Simulation summary

crystal & space group & system & theory & remark & result & measured \\
\hline
chiolite-type Fe₃Na₅F₁₄ & P4/mnc & - & hybrid DFT (HSE06) & - & theoretical minimum direct band gap 4.77 eV & - \\
orthorhombic VInO₄ & Cmcm & based on the r2SCAN crystal structure & PBE0 & - & theoretical minimum direct band gap 5.47 eV & - \\
C12H8Cu2N4S3 & P2/c & - & r²SCAN+rVV10 & - & theoretical minimum direct band gap 1.42 eV & - \\
zinc-blende MnS & - & - & HSEsol & - & theoretical minimum direct band gap 3.30 eV & - \\
orthorhombic Ga₂Ba₃N₄ & Pnna & - & hybrid DFT (HSE06) & - & theoretical minimum direct band gap 2.74 eV; theoretical band gap including spin-orbit coupling 2.63 eV & - \\
trigonal BiCaTe₄ & P3̄m1 & - & hybrid DFT (HSE06) & - & theoretical minimum direct band gap 0.97 eV & - \\
triclinic Pb₂V₂O₁₁Se₂ & P1̄ & based on the r2SCAN crystal structure & DD-r²SCANH with spin-orbit coupling & - & theoretical minimum direct band gap 4.26 eV & - \\
Rb2TiO3 & Cmce & - & hybrid DFT (HSE06) & - & theoretical minimum direct band gap 5.64 eV; theoretical band gap including spin-orbit coupling 5.62 eV & - \\
cubic Tm₂O₃ & - & - & hybrid DFT (HSE06) & 4f levels left out & theoretical minimum direct band gap 5.65 eV & band gap = 5.48 eV (optical spectra) \\
orthorhombic BeCN₂ & Pbcm & - & hybrid DFT (HSE06) & - & theoretical minimum direct band gap 2.63 eV & - \\
monoclinic Ac₂PmRb₃Se₆ & C2/m & - & hybrid DFT (HSE06) & 4f levels left out & theoretical minimum direct band gap 3.30 eV & - \\
monoclinic Zn₂Sb₂S₅ & Pm & - & r²SCAN+rVV10 & - & theoretical minimum direct band gap 1.05 eV & - \\